First-principles data

evGW@r²SCAN predicts that Na2InGaS4 [No. 82] has a calculated band gap of 4.42 eV.

r²SCAN + spin-orbit coupling predicts that electrons in vacancy-ordered double perovskite Cs2TeCl6 [Fm-3m] has a highest power factor over relaxation time (300 K) of 14 ×10¹⁰ W/(m K² s), a highest power factor over relaxation time (600 K) of 24 ×10¹⁰ W/(m K² s) and a highest power factor over relaxation time (900 K) of 24 ×10¹⁰ W/(m K² s).

PBEsol+DMFT predicts that the (010) surface of MnCu2Zn6 [C2/m] (3.8 Å film) (remark: not the ground state) has a calculated band gap of 0.00 eV.

HISS predicts that a bismuth-for-silicon substitution (site 3 of 3) in Fe11Si5 [No. 221] (20% Bi doping) has a density of states within about 0.4 eV of the Fermi level of 0.279 states/eV per atom, a spin polarisation near the Fermi level of -35.19 %, a net spin moment of the cell of 30.69 μB and a largest spin moment on one atom of 3.323 μB.

rVV10 gives Sb2Se2Te [R3m] (+1.2% uniaxial strain along [1-100]) (remark: without LO-TO splitting) a top optical phonon of 176 cm⁻¹.

TASK predicts that SrCaPd2O6 [No. 38] (-2.4% axial strain along [010] at fixed cross-section) has a calculated band gap of 0.96 eV.

r²SCAN+rVV10 predicts that an oP10-CrB4(001)/CdSb-type ZnAs(001) stack has a shortest distance across of 2.13 Å and an interface dipole of 0.23 eV.

DFT (r2SCAN) gives CdZn2Se2Br2 [No. 115] a shear modulus of 10 GPa and a Young's modulus of 26 GPa.

DFT (r2SCAN) gives ThCN [C2/m] a volume of 17.0 Å³ per atom.

PET-OMat-S (machine-learned potential) gives HfCr2N [No. 65] a volume of 12.4 Å³ per atom.

r²SCAN + spin-orbit coupling predicts that InAsSe3 [No. 12] (remark: The undoped crystal's own electrons and holes change the coefficient by 10 μV/K or more up to 10¹⁹ per cm³ at 600 K and up to 10²⁰ at 900 K, and the second set's often at heavier doping and lower temperature too. Those values, of which some even have their sign reversed, hang on the gap, and on giving electrons and holes the same relaxation time. r2SCAN usually makes a gap too narrow. HSE06 gives these bands a gap of 0.87 eV) has a undoped Seebeck coefficient with scattering by density of states (300 K) of -684 μV/K, a undoped Seebeck coefficient with scattering by density of states (600 K) of -339 μV/K and a undoped Seebeck coefficient with scattering by density of states (900 K) of -238 μV/K.

DFT (r2SCAN) predicts that Rh2PdSn2 [P4/mbm] has a mean interband ε2 from 800 to 2500 nm of 28.

DFT (PBEsol) gives dinickel germanide [No. 189] a volume of 11.6 Å³ per atom.

DFT (r2SCAN) gives La3Y13O24 [No. 1] an elastic constant (C24) of 0.2 GPa, an elastic constant (C25) of -0.1 GPa, an elastic constant (C26) of -9.7 GPa, an elastic constant (C34) of 0.0 GPa, an elastic constant (C35) of 0.3 GPa and an elastic constant (C36) of 9.6 GPa.

hybrid DFT (HSE06) predicts that Cd3ZnS2Te2 [No. 156] (under 4.5 GPa pressure) has a volume of 26.6 Å³ per atom.

DFT (r2SCAN) gives ZrZnInGa [Pmmm] an absorption of a small sphere in water (400 to 700 nm) of 10 μm²/μm³ and an absorption of a small sphere in water (700 to 1350 nm) of 6.3 μm²/μm³.

r²SCAN+rVV10 with HSE06 band edges predicts that a lithium-for-magnesium substitution in AgMg2AlTe4 [No. 121] (in the growth regime where the defect forms most readily) (remark: further charges may be stable) has a formation energy with Fermi level in mid gap of 0.00 eV.

Experiment gives NaIn(TeO3)2 (Pbca) a volume of 14.96 Å³/atom (298 K, diffraction). vdW-DF3-opt2 gives NaIn(TeO3)2 [No. 61] a volume of 15.0 Å³ per atom.

r²SCAN+U+rVV10 gives Fe2(C2O4)(HPO4)2·2H2O [P-1] a hole mass (at 2° from [011]) of 10 m_e and a hole mass (at 26° from the normal to the bc plane) of 29 m_e.

hybrid DFT (HSE06) predicts that magnesium sulphate [No. 82] (-0.5% axial strain in the [001] direction) has a calculated band gap of 7.44 eV.

DFT (r2SCAN) predicts that ZrNiIrGa [No. 119] has an elastic constant (C11) of 202 GPa, an elastic constant (C12) of 188 GPa, an elastic constant (C13) of 174 GPa, an elastic constant (C33) of 259 GPa, an elastic constant (C44) of 73.1 GPa and an elastic constant (C66) of 118 GPa.

DFT (r2SCAN) predicts that Li2ThSnSe4 [No. 10] has a lattice constant a of 6.869 Å, a lattice constant b of 4.222 Å, a lattice constant c of 7.362 Å, a density of 5.633 g/cm³, a mean distance to the nearest neighbour of 2.887 Å and a β of the conventional cell of 110.0 °.

r²SCAN+D3(BJ) gives Nb3TeI7 [P3m1] a volume of 32.1 Å³ per atom.

GAM predicts that Ti2C [P-3m1] has a volume of 13.1 Å³ per atom.

DFT (r2SCAN) gives La6Si2Sb [No. 71] a plasma frequency of 1.62 eV, a rms Fermi velocity of 2.09 ×10⁵ m/s, a resistivity times mean free path of 42.1 ×10⁻¹⁶ Ω m², a lowest plasma frequency of 1.53 eV, a highest plasma frequency of 1.71 eV and a resistivity times mean free path along best axis of 37.9 ×10⁻¹⁶ Ω m².

hybrid DFT (HSE06) gives ordered Si0.25Ge0.75 [No. 122] a volume of 22.1 Å³ per atom.

DFT (r2SCAN) gives Gd3CuSiS7 [No. 173] a Curie Weiss temperature of -6.0 K.

DFT (r2SCAN) gives HfNi6Si4 [P-6m2] a unscreened plasma energy of free electrons of 3.14 eV, a least unscreened plasma energy over polarisations of 2.86 eV, a lowest plasmon of 19.54 eV, a sunlight absorbed by an opaque piece of 48 %, a daylight through a 10 nm film of 27 % and a width of hyperbolic range of 0.00 eV.

WC predicts that Mg5ZnS4Te2 [P3m1] has an energy of formation of -1.07 eV per atom.

DFT (r2SCAN) predicts that LiLa2VO6 [No. 2] has a calculated least direct gap of 3.33 eV.

DFT (r2SCAN) gives RbSmP4O12 [No. 15] (absolute temperature 600 K) a median free path (heat carriers) of 3.8 nm, a median speed (heat carriers) of 2.2 km/s and a median lifetime (heat carriers) of 1.8 ps.

r²SCAN + spin-orbit coupling gives CB electrons in Y2SnF8 [No. 12] a Seebeck coefficient at 900 K (doping 1e+18 per cm³) of -705 μV/K, a Seebeck coefficient at 900 K (doping 1e+19 per cm³) of -507 μV/K, a Seebeck coefficient at 900 K (doping 1e+20 per cm³) of -313 μV/K and a Seebeck coefficient at 900 K (doping 1e+21 per cm³) of -145 μV/K.